Simulation summary

With optB86b-vdW, we obtain for KTP-type rubidium titanyl phosphate a shear modulus (isotropic average) of 52.1 GPa, a Young's modulus of a randomly oriented polycrystal of 130 GPa, an isotropic Poisson ratio ν of 0.247, a second-order elastic constant C$_{11}$ of 159 GPa, a second-order elastic constant C$_{12}$ of 42.0 GPa and a second-order elastic constant C$_{13}$ of 47.1 GPa.

Calculations on xenotime holmium orthophosphate with GGA-PBE yield a shear modulus (isotropic average) of 63.4 GPa, a Young's modulus of a randomly oriented polycrystal of 165 GPa, an isotropic Poisson ratio ν of 0.301, a second-order elastic constant C$_{11}$ of 251 GPa, a second-order elastic constant C$_{12}$ of 27.9 GPa and a second-order elastic constant C$_{13}$ of 94.5 GPa. In experiments on it, the Young's modulus is 170 GPa (polycrystal, 98% dense) and the Poisson's ratio is 0.299 (polycrystal, 98% dense).

With PBE0, we obtain for rock-salt SmTe [Fm-3m] (4f electrons in the valence) a shear modulus (isotropic average) of 23.0 GPa, a Young's modulus of a randomly oriented polycrystal of 56.4 GPa, an isotropic Poisson ratio ν of 0.223, a second-order elastic constant C$_{11}$ of 85.4 GPa, a second-order elastic constant C$_{12}$ of 8.3 GPa and a second-order elastic constant C$_{13}$ of 8.3 GPa.

Calculations on bismuthinite (bismuth trisulfide) [Pnma] with r2SCANh yield a shear modulus (isotropic average) of 14.0 GPa, a Young's modulus of a randomly oriented polycrystal of 36.0 GPa, an isotropic Poisson ratio ν of 0.287, a second-order elastic constant C$_{11}$ of 29.7 GPa, a second-order elastic constant C$_{12}$ of 15.9 GPa and a second-order elastic constant C$_{13}$ of 13.5 GPa. When it is measured, the Young's modulus is 41.5 GPa.